DFT results

We ran a study of an altermagnet's splitting in HSE06 (with r²SCAN's k-mesh correction) on manganese silicon nitride (space group I-42d, tetragonal) (remark: from a coarse k-mesh) and found that its average altermagnetic spin splitting (HSE06) is 0.076 eV.

We ran GGA-PBEsol on KCdScTe3 (potassium cadmium scandium telluride) (space group Cmcm, orthorhombic) and found that its net magnetic moment μ is 0.00 μ_B/atom.

When HfZrPdH2 (hafnium zirconium palladium hydride) (space group I4mm, tetragonal) is calculated with r²SCAN, the ρ is 9.88 g/cm^3, the energy relative to the most stable decomposition products is 78 meV per atom, the crystal binding energy relative to isolated atoms is 4.74 eV/atom and the total density of states (TDOS) at E_F is 0.66 per eV per atom.

When the Sc-Ni-Zn compound ScNi4Zn (space group F-43m, cubic) is calculated with r²SCAN, the ρ is 7.66 g/cm^3, the energy relative to the most stable decomposition products is -31 meV per atom, the crystal binding energy relative to isolated atoms is 4.40 eV/atom and the total density of states (TDOS) at E_F is 0.59 per eV per atom.

Measurements on Zn2(PO4)(OH) (P-1) find a density of 4.12 g/cm³ (tarbuttite, single crystal, yellowish natural crystals). We ran GGA-PBE on tarbuttite (zinc hydroxyphosphate) and found that its ρ is 3.94 g/cm^3, its energy relative to the most stable decomposition products is 2 meV per atom and its crystal binding energy relative to isolated atoms is 4.34 eV/atom.

When the Rh-Ir-Al compound RhIr3Al4 (space group P4/mmm, tetragonal) is calculated with GGA-PBEsol, the bulk resistivity at room temperature is 4.3 μΩ cm.

When RbFe2F6 (rubidium iron fluoride) (space group Imma, orthorhombic) is calculated with GGA-PBE, the largest local moment is 3.66 Bohr magnetons, the saturation magnetisation μ_0M_s is 0.00 T, the magnitude of the spin polarisation P at the Fermi energy is 0.0 % and the energy of the lowest non-ferromagnetic order relative to the ferromagnetic state is -69 meV per magnetic atom.

In the lab, GdRh (Pm-3m) shows a formation enthalpy of -140 kJ/mol (by direct synthesis calorimetry). When GdRh (space group Pm-3m) is calculated with r²SCAN, the enthalpy of formation is -0.78 eV/atom.

We ran r²SCAN on Na3Al2O4F (space group R-3m, rhombohedral) and found that its cell volume per atom is 9.7 Å³/atom.

When Ti2MoB6 (titanium molybdenum boride) (space group R-3m, rhombohedral) is calculated with GGA-PBEsol, the mean density of states in a window of roughly ±0.4 eV centred on E_F is 0.280 states/eV per atom, the Voigt–Reuss–Hill shear modulus is 250.3 GPa, the E_VRH is 582.4 GPa, the highest Gamma-point phonon wavenumber of the calculated cell is 896.1 cm-1, the mixing energy relative to MoB2 and TiB2 in the P6/mmm structure is -41.35 meV per atom and the Poisson's ratio (Hill) is 0.163.

We ran PET-MAD-S 1.6 (machine-learned potential) on fluorite-type cobalt disilicide (uniaxial strain ε = +0.75% along [001]) and found that its min. optical phonon freq. at Γ (imag. as negative) is 296.3 cm-1.

We ran LDA on zinc-blende aluminum phosphide (space group F-43m, cubic) and found that its hole conductivity effective mass (directional harmonic mean) is 0.347 m₀.

When NaSrPd4 (space group Cmmm) is calculated with LDA, the net magnetic moment μ is 0.00 μ_B/atom.

We ran r²SCAN on the Ir-Zn-Sn compound Ir2ZnSn2 (space group P-3m1, trigonal) and found that its ρ is 12.62 g/cm^3, its crystal binding energy relative to isolated atoms is 4.68 eV/atom and its total density of states (TDOS) at E_F is 0.36 per eV per atom.

We ran rVV10 on B2NP (space group I-42d, tetragonal) (+1.5% biaxial (110) strain at constant perpendicular cell length) and found that its conduction-band effective mass is 0.36 m₀.

We ran r²SCAN on TaVN2 (space group Pmm2) and found that its enthalpy of formation is -1.29 eV/atom.